* Ba3Rh2Bi4 (C2/m): r2SCAN+rVV10 (remark: metallic, and in good metals electrons carry most of the heat) bulk-to-shear modulus ratio 2.41, compressional wave velocity 2.90 km/s, shear wave velocity 1.50 km/s, vm 1.68 km/s, Debye temperature (ΘD) 158 K, minimum lattice thermal conductivity 0.33 W m-1 K-1
* LiN3O4·2H2O (C2/c): r2SCAN+rVV10 bulk-to-shear modulus ratio 1.98, compressional wave velocity 4.56 km/s, shear wave velocity 2.50 km/s, vm 2.79 km/s, Debye temperature (ΘD) 396 K, minimum lattice thermal conductivity 1.2 W m-1 K-1
* La2CuSi (Amm2): r2SCAN meta-GGA (remark: metallic, and in good metals electrons carry most of the heat) bulk-to-shear modulus ratio 2.22, compressional wave velocity 3.73 km/s, shear wave velocity 1.98 km/s, vm 2.21 km/s, Debye temperature (ΘD) 223 K, minimum lattice thermal conductivity 0.49 W m-1 K-1
* NiV3O8 (P1): r2SCAN+U bulk-to-shear modulus ratio 2.40, compressional wave velocity 7.50 km/s, shear wave velocity 3.88 km/s, vm 4.35 km/s, Debye temperature (ΘD) 575 K, minimum lattice thermal conductivity 1.7 W m-1 K-1
* Ni4Cu4Zn (I4/mmm): r2SCAN meta-GGA (remark: metallic, and in good metals electrons carry most of the heat) bulk-to-shear modulus ratio 2.44, compressional wave velocity 5.54 km/s, shear wave velocity 2.85 km/s, vm 3.19 km/s, Debye temperature (ΘD) 426 K, minimum lattice thermal conductivity 1.3 W m-1 K-1
* NbO2 (P21/c): r2SCAN meta-GGA bulk-to-shear modulus ratio 2.37, compressional wave velocity 7.50 km/s, shear wave velocity 3.90 km/s, vm 4.36 km/s, Debye temperature (ΘD) 586 K, minimum lattice thermal conductivity 1.7 W m-1 K-1; vs experiment: NbO2 (I41/a): Debye temperature = 597 K (from elastic constants, from low-temperature ultrasonic elastic constants); NbO2 (tetragonal, I41/a): longitudinal speed of sound = 7.877 km/s (298 K, Hill average from single-crystal constants, ultrasonic pulse), transverse speed of sound = 4.041 km/s (296 K, Hill average from single-crystal constants, ultrasonic pulse)
* Ca3Cr2Ti3O12 (Ia-3d): r2SCAN+U bulk-to-shear modulus ratio 1.92, compressional wave velocity 7.64 km/s, shear wave velocity 4.24 km/s, vm 4.72 km/s, Debye temperature (ΘD) 613 K, minimum lattice thermal conductivity 1.7 W m-1 K-1
* Sr(IO3)2 (P-1): r2SCAN meta-GGA bulk-to-shear modulus ratio 1.68, compressional wave velocity 3.68 km/s, shear wave velocity 2.12 km/s, vm 2.35 km/s, Debye temperature (ΘD) 277 K, minimum lattice thermal conductivity 0.69 W m-1 K-1
* VCrMnRu (F-43m): r2SCAN meta-GGA (remark: metallic, and in good metals electrons carry most of the heat) bulk-to-shear modulus ratio 1.70, compressional wave velocity 6.06 km/s, shear wave velocity 3.48 km/s, vm 3.87 km/s, Debye temperature (ΘD) 484 K, minimum lattice thermal conductivity 1.3 W m-1 K-1
* ZrRh2Pt (P4/mmm): r2SCAN meta-GGA (remark: metallic, and in good metals electrons carry most of the heat) bulk-to-shear modulus ratio 1.84, compressional wave velocity 5.56 km/s, shear wave velocity 3.12 km/s, vm 3.47 km/s, Debye temperature (ΘD) 415 K, minimum lattice thermal conductivity 1.1 W m-1 K-1
* B3AsO6 (C2): r2SCAN meta-GGA bulk-to-shear modulus ratio 1.49, compressional wave velocity 5.93 km/s, shear wave velocity 3.53 km/s, vm 3.91 km/s, Debye temperature (ΘD) 527 K, minimum lattice thermal conductivity 1.5 W m-1 K-1
* SrCaGa2N2 (P4mm): r2SCAN meta-GGA (remark: metallic, and in good metals electrons carry most of the heat) bulk-to-shear modulus ratio 1.74, compressional wave velocity 5.22 km/s, shear wave velocity 2.98 km/s, vm 3.31 km/s, Debye temperature (ΘD) 381 K, minimum lattice thermal conductivity 0.93 W m-1 K-1
* Sc7NCl12 (R-3): r2SCAN meta-GGA bulk-to-shear modulus ratio 1.32, compressional wave velocity 4.81 km/s, shear wave velocity 2.96 km/s, vm 3.26 km/s, Debye temperature (ΘD) 350 K, minimum lattice thermal conductivity 0.78 W m-1 K-1
* Sc6As2S (C2/m): r2SCAN meta-GGA (remark: metallic, and in good metals electrons carry most of the heat) bulk-to-shear modulus ratio 1.59, compressional wave velocity 6.09 km/s, shear wave velocity 3.56 km/s, vm 3.95 km/s, Debye temperature (ΘD) 431 K, minimum lattice thermal conductivity 0.99 W m-1 K-1
* Ca6MgZn (I4/mmm): r2SCAN meta-GGA (remark: metallic, and in good metals electrons carry most of the heat) bulk-to-shear modulus ratio 1.56, compressional wave velocity 4.58 km/s, shear wave velocity 2.69 km/s, vm 2.98 km/s, Debye temperature (ΘD) 271 K, minimum lattice thermal conductivity 0.51 W m-1 K-1
* La3CuGa10 (Pmmm): r2SCAN meta-GGA (remark: metallic, and in good metals electrons carry most of the heat) bulk-to-shear modulus ratio 1.42, compressional wave velocity 4.72 km/s, shear wave velocity 2.85 km/s, vm 3.15 km/s, Debye temperature (ΘD) 341 K, minimum lattice thermal conductivity 0.77 W m-1 K-1
* CrV2(PO4)3 (C2/c): r2SCAN+U bulk-to-shear modulus ratio 2.76, compressional wave velocity 8.31 km/s, shear wave velocity 4.10 km/s, vm 4.61 km/s, Debye temperature (ΘD) 603 K, minimum lattice thermal conductivity 1.8 W m-1 K-1
* Nb-1212 (Sr2GdCu2NbO8) (I4/mcm): r2SCAN meta-GGA bulk-to-shear modulus ratio 1.82, compressional wave velocity 6.19 km/s, shear wave velocity 3.49 km/s, vm 3.88 km/s, Debye temperature (ΘD) 499 K, minimum lattice thermal conductivity 1.4 W m-1 K-1
* Cu2CdSnTe3Se (Cm): r2SCAN+rVV10 bulk-to-shear modulus ratio 2.64, compressional wave velocity 3.68 km/s, shear wave velocity 1.85 km/s, vm 2.07 km/s, Debye temperature (ΘD) 202 K, minimum lattice thermal conductivity 0.44 W m-1 K-1
* double perovskite Sr2DyNbO6: r2SCAN meta-GGA bulk-to-shear modulus ratio 1.90, compressional wave velocity 6.40 km/s, shear wave velocity 3.56 km/s, vm 3.97 km/s, Debye temperature (ΘD) 489 K, minimum lattice thermal conductivity 1.3 W m-1 K-1
* SrTiIrO6 (P312): r2SCAN meta-GGA bulk-to-shear modulus ratio 2.39, compressional wave velocity 5.34 km/s, shear wave velocity 2.77 km/s, vm 3.10 km/s, Debye temperature (ΘD) 385 K, minimum lattice thermal conductivity 1.1 W m-1 K-1
* Hf4GaC3 (P63/mmc): r2SCAN meta-GGA (remark: metallic, and in good metals electrons carry most of the heat) bulk-to-shear modulus ratio 1.27, compressional wave velocity 5.64 km/s, shear wave velocity 3.49 km/s, vm 3.85 km/s, Debye temperature (ΘD) 471 K, minimum lattice thermal conductivity 1.2 W m-1 K-1
* La3CuO6 (P2/m): r2SCAN meta-GGA bulk-to-shear modulus ratio 2.41, compressional wave velocity 5.57 km/s, shear wave velocity 2.88 km/s, vm 3.22 km/s, Debye temperature (ΘD) 390 K, minimum lattice thermal conductivity 1.0 W m-1 K-1
* K2SrBr4 (Pbam): r2SCAN+rVV10 bulk-to-shear modulus ratio 2.19, compressional wave velocity 2.98 km/s, shear wave velocity 1.58 km/s, vm 1.77 km/s, Debye temperature (ΘD) 160 K, minimum lattice thermal conductivity 0.32 W m-1 K-1
* SrCu3Mn4O12 (Im-3): r2SCAN+U bulk-to-shear modulus ratio 1.65, compressional wave velocity 8.00 km/s, shear wave velocity 4.63 km/s, vm 5.14 km/s, Debye temperature (ΘD) 722 K, minimum lattice thermal conductivity 2.1 W m-1 K-1
* BaAu3Ga (P4/nmm): r2SCAN meta-GGA (remark: metallic, and in good metals electrons carry most of the heat) bulk-to-shear modulus ratio 3.16, compressional wave velocity 3.02 km/s, shear wave velocity 1.43 km/s, vm 1.60 km/s, Debye temperature (ΘD) 166 K, minimum lattice thermal conductivity 0.40 W m-1 K-1
* AsP3 (Pm): r2SCAN+rVV10 bulk-to-shear modulus ratio 1.55, compressional wave velocity 4.35 km/s, shear wave velocity 2.56 km/s, vm 2.84 km/s, Debye temperature (ΘD) 306 K, minimum lattice thermal conductivity 0.69 W m-1 K-1
* La5Sn4 (Pnma): r2SCAN meta-GGA (remark: metallic, and in good metals electrons carry most of the heat) bulk-to-shear modulus ratio 2.10, compressional wave velocity 3.52 km/s, shear wave velocity 1.90 km/s, vm 2.12 km/s, Debye temperature (ΘD) 195 K, minimum lattice thermal conductivity 0.39 W m-1 K-1
* FeRh3Al2 (P4/mmm): r2SCAN meta-GGA (remark: metallic, and in good metals electrons carry most of the heat) bulk-to-shear modulus ratio 2.03, compressional wave velocity 6.40 km/s, shear wave velocity 3.49 km/s, vm 3.89 km/s, Debye temperature (ΘD) 489 K, minimum lattice thermal conductivity 1.3 W m-1 K-1
* Mg3ZnGa3Ge2 (P-62m): r2SCAN meta-GGA (remark: metallic, and in good metals electrons carry most of the heat) bulk-to-shear modulus ratio 3.46, compressional wave velocity 4.24 km/s, shear wave velocity 1.94 km/s, vm 2.18 km/s, Debye temperature (ΘD) 248 K, minimum lattice thermal conductivity 0.65 W m-1 K-1
* La3IrBr3 (I4132): r2SCAN+rVV10 bulk-to-shear modulus ratio 4.00, compressional wave velocity 2.63 km/s, shear wave velocity 1.14 km/s, vm 1.29 km/s, Debye temperature (ΘD) 121 K, minimum lattice thermal conductivity 0.27 W m-1 K-1
* V4MnRu5 (P4/mmm): r2SCAN meta-GGA (remark: metallic, and in good metals electrons carry most of the heat) bulk-to-shear modulus ratio 2.20, compressional wave velocity 6.32 km/s, shear wave velocity 3.36 km/s, vm 3.75 km/s, Debye temperature (ΘD) 469 K, minimum lattice thermal conductivity 1.3 W m-1 K-1